In3Ga2Al2P7 (space group R3m) | DFT-LDA | volume: 21.9 Å³ per atom
Na2H11PO8 (space group Pmn21), +1.5% [100] uniaxial strain | PET-OMat-S+D3(BJ) (machine-learned potential) | volume: 9.5 Å³ per atom; vs experiment: unstrained Na2H11PO8 (Pmn21): volume = 9.72 Å³/atom (diffraction)
NaGaUO5 (space group C2/c) | r2SCAN meta-GGA | volume: 14.6 Å³ per atom
CdSb4Te4 (space group P-3m1) | r2SCAN+rVV10 | volume: 31.9 Å³ per atom
BiAsSe (space group Pnma) | r2SCAN+rVV10 | volume: 26.4 Å³ per atom
TaZrInGa (space group P4mm) | HSE06 hybrid DFT | volume: 18.9 Å³ per atom
BeZn3O4 (space group I-42m), 5 GPa | HSE06 hybrid DFT | volume: 10.1 Å³ per atom
V6SnSb (space group Amm2) | r2SCAN meta-GGA | volume: 15.5 Å³ per atom
ordered Mg0.5Hg0.5O (space group C2/c) | r2SCAN meta-GGA | volume: 13.0 Å³ per atom
TbCoH4 (space group Cmcm) | r2SCAN meta-GGA | volume: 8.2 Å³ per atom
Mg2Ag2Au3 (space group C2/m) | r2SCAN meta-GGA | volume: 17.5 Å³ per atom
TiMo3S4Se4 (space group P3m1) | GFN1-xTB (tight binding) (remark: doubtful: it relaxed to a cell whose proportions differ from the given one's by over 8%) | volume: 18.9 Å³ per atom
MgNb3Ir4 (space group P4/mmm) | r2SCAN meta-GGA | volume: 15.7 Å³ per atom
C10H14N4O2 (space group Cc) | r2SCAN+rVV10 | volume: 8.3 Å³ per atom
Cu2AlFeS4 (space group I-4) | N12 | volume: 17.7 Å³ per atom
KReH2Br8 (space group P-1) | r2SCAN+rVV10 | volume: 28.8 Å³ per atom
Rb4CeAc3O8 (space group R-3m) | r2SCAN+U | volume: 20.8 Å³ per atom
Sn3Si (space group Imm2) | GFN1-xTB (tight binding) | volume: 29.2 Å³ per atom
antiperovskite La3InN (space group Pm-3m) | r2SCAN+SOC | volume: 27.2 Å³ per atom; vs experiment: volume = 26.96 Å³/atom (diffraction)
Mn9Co4Po3 (space group Cmmm) | r2SCAN meta-GGA | volume: 18.6 Å³ per atom
Lu5Sb3S (space group P63/mcm) | PET-OMAD-S (machine-learned potential) | volume: 23.0 Å³ per atom
zinc-blende ZnS (space group F-43m), +2% uniaxial strain along [110] | DFT-LDA | volume: 18.6 Å³ per atom; vs experiment: unstrained ZnS (F-43m): volume = 19.78 Å³/atom (diffraction)
MoTeSe (space group P63mc) | r2SCAN+rVV10 | volume: 23.0 Å³ per atom
InGa4P2As3 (space group R3m) | MACE-MPA-0 (machine-learned potential) | volume: 23.7 Å³ per atom